Computed values

* cubic KBr(100)/rhombohedral RhF3(10-14) junction: r2SCAN+rVV10 work of separation per unit area 1.07 J m⁻², shortest distance across the interface 2.34 Å, interface dipole potential -2.96 eV
* SnS (Cmc21), sheet, 2 layers: r2SCAN+rVV10 average distance from each atom to its closest neighbor 2.588 Å, thickness t measured between outermost atomic centres 8.679 Å, average spacing between adjacent layers 5.730 Å
* F6KMnRb2 (I4/m, No. 87): r2SCAN+U distance to the convex hull 0.0 meV per atom, density 3.64 g cm⁻³
* non-crystalline Co–B (78 at.% Co and 22 at.% B): DFT (r2SCAN) (remark: a learned potential made the glass) density 8.32 g cm⁻³
* orthorhombic distrontium silicide: r2SCAN with spin–orbit coupling (remark: The undoped crystal's own electrons and holes change the coefficient by 10 μV/K or more up to 10¹⁸ per cm³ at 600 K and up to 10¹⁹ at 900 K, and the second set's often at heavier doping and lower temperature too. Those values, of which some even have their sign reversed, hang on the gap, and on giving electrons and holes the same relaxation time. r2SCAN usually makes a gap too narrow) Seebeck coefficient α at 600 K without doping -284 uV/K, Seebeck coefficient α at 900 K without doping -250 uV/K
* GeSb2Sc5 (Pnma, No. 62): DFT (r2SCAN) volume per atom 22.3 Å^3/atom
* Ti6V7 (R-3m): DFT (r2SCAN) imaginary part of the interband dielectric function at 0.5 eV 119, imaginary part of the interband dielectric function at 0.75 eV 67, imaginary part of the interband dielectric function at 1 eV 43, imaginary part of the interband dielectric function at 1.25 eV 40, imaginary part of the interband dielectric function at 1.5 eV 33, imaginary part of the interband dielectric function at 2 eV 34
* La3Zn8GaIn3 (P1), close pair: hybrid DFT (HSE06) (remark: doubtful: it includes the strain energy of another functional's geometry) E(pair) − E(isolated defects) 0.048 eV
* ordered Sb2Se2.25S0.75 (P-1, No. 2): r2SCAN+rVV10 volume per atom 27.2 Å^3/atom
* SrZnO2 (strontium zinc oxide) (Pnma, No. 62), Sr 3d core level, reference: strontium, in space group 225: DFT (r2SCAN) electron binding energy with the valence band edge E_v taken as zero 131.46 eV, core-level ΔE_b -2.74 eV, initial-state core-level shift -4.36 eV, final-state part of the XPS binding energy shift 1.62 eV
* Ti3InN (Cmmm): DFT (r2SCAN) C55 78.9 GPa, C66 93.3 GPa
* orthorhombic silver sulfate: DFT (r2SCAN) formation enthalpy -0.99 eV per atom; vs lab value: formation enthalpy = -716 kJ/mol (298.15 K, evaluated thermochemical table)
* Zr2AlC MAX phase (P63/mmc): DFT (PBEsol) basal-plane resistivity due to electron-phonon scattering at 300 K 14.40 μΩ·cm, phonon contribution to the c-axis resistivity at 300 K 61.16 μΩ·cm, λ_e-ph 0.241, conduction-electron mean free path at 300 K 10.20 nm
* Sb3NS3 (P63/m): r2SCAN+rVV10 electron DOS mass m_de 2.9 m_0, effective conduction band density of states (300 K) 1.2e+20 per cm³, E_CB2 − E_CB1 0.00 eV, m_h* 0.26 m_0, density-of-states mass m_d* for holes 2.7 m_0, valence band effective density of states N_v at 300 K 1.1e+20 per cm³
* Cu2LaSb2Sr(11-20) (P-3m1, No. 164), 4.4 Å thick film: DFT (PBEsol) average DOS within approximately ±0.2 eV of the Fermi level 0.689 states/eV per atom
* K2Ni12As7 (P-6): DFT (r2SCAN) (ρλ)_max (worst transport axis) 41.6 ×10⁻¹⁶ Ω m²
* Br4OsY4 (C2/c, No. 15), point defect Re_Os, 1 of 4 replaced: DFT (PBEsol) (remark: doubtful) total spin magnetic moment of the cell 0.181 μ_B, largest local magnetic moment (spin contribution) 0.009 μ_B
* Cs2F12Mg3Y (R-3m, No. 166): hybrid DFT (HSE06) computed band gap in one spin channel 9.18 eV
* CaAu2Sb2 (P21/m): r2SCAN+rVV10 unscreened plasma energy of the conduction electrons 2.97 eV, lowest unscreened intraband plasma energy over electric-field directions 1.66 eV, lowest plasmon energy ħω_pl 12.48 eV, α_s (opaque sample) 46 %, VLT (10 nm film) 21 %, width of the hyperbolic frequency range 0.00 eV
* Cs2Pt (P63/mmc): DFT (r2SCAN) modulus of rigidity (G) 6.5 GPa, Young's modulus (Y) 17.2 GPa, ν 0.33, density 6.71 g cm⁻³, bulk modulus under hydrostatic loading 15.7 GPa, universal elastic anisotropy (A_U) 1.8
* CoTi2Zn (P4/mmm, No. 123): DFT (r2SCAN) NN Ti–Co separation 2.59 Å, NN Ti–Zn separation 2.71 Å
* tetragonal CuAlSe2(110)/tetragonal CuAlS2(101) junction: r2SCAN+rVV10 work of separation per unit area 0.379 J m⁻², shortest distance across the interface 2.27 Å, interface dipole potential -0.549 eV
* Au3La (Pmmn, No. 59): DFT (r2SCAN) d_NN(Au–Au) 2.86 Å, NN La–Au separation 3.12 Å
* Br6CdRb2Sn (R3, No. 146): PET-MAD-S 1.6 (machine-learned potential) volume per atom 35.3 Å^3/atom
* C6H18Cl2N6Pt (P2_1/c, No. 14): r2SCAN+rVV10 electron effective mass along b 11 m_0, effective mass of electrons at an angle of 6° to the normal of the (100) plane 12 m_0, effective electron mass at 6° to the c direction 22 m_0
* Cu2O (cuprous oxide) (Fd-3m, No. 227), (1 1 1) facet, top layer a half-occupied layer of Cu, then O, from the bulk band edges: DFT (r2SCAN) VBM depth below vacuum 4.75 eV; vs lab value: Cu2O (Pn-3m): surface ionisation energy = 5.78 eV ((111) face, 90 K, 6 eV laser photoemission)
* CaZnCo2F8 (Cmmm): r2SCAN+U vibrational Helmholtz free energy at 50 K 47 meV per atom, vibrational Helmholtz free energy at 100 K 45 meV per atom, vibrational Helmholtz free energy at 200 K 33 meV per atom, vibrational Helmholtz free energy at 298 K 11 meV per atom, vibrational Helmholtz free energy at 600 K -96 meV per atom, vibrational Helmholtz free energy at 1000 K -295 meV per atom
* CuPdPtSn (I-4m2, No. 119): DFT (r2SCAN) (ρλ)_max (worst transport axis) 13.9 ×10⁻¹⁶ Ω m²
* CoPdTeO6 (P-31c): r2SCAN+U NN Te–O separation 1.94 Å, NN Pd–O separation 1.99 Å, NN Co–O separation 2.13 Å
* BiBr3Ca3 (Pm-3m, No. 221): r2SCAN+rVV10 η of the EFG at Br 0.00, Br NQCC (absolute value) 93.1 MHz, highest NQR transition frequency for Br 46.5 MHz
* BiPm3S8Tl4 (R-3m, No. 166): r2SCAN+rVV10 shifted to the HSE06 gap long-wavelength refractive index 2.80, ion-clamped dielectric constant 7.82, RI at 589 nm 3.11, long-wavelength birefringence 0.028, optical anisotropy Δn (589 nm) 0.030, direct-transition absorption onset at α = 1 × 10⁴ cm⁻¹ 2.49 eV
* AsLu2O2 (I4/mmm, No. 139): hybrid DFT (HSE06) formation enthalpy -2.76 eV per atom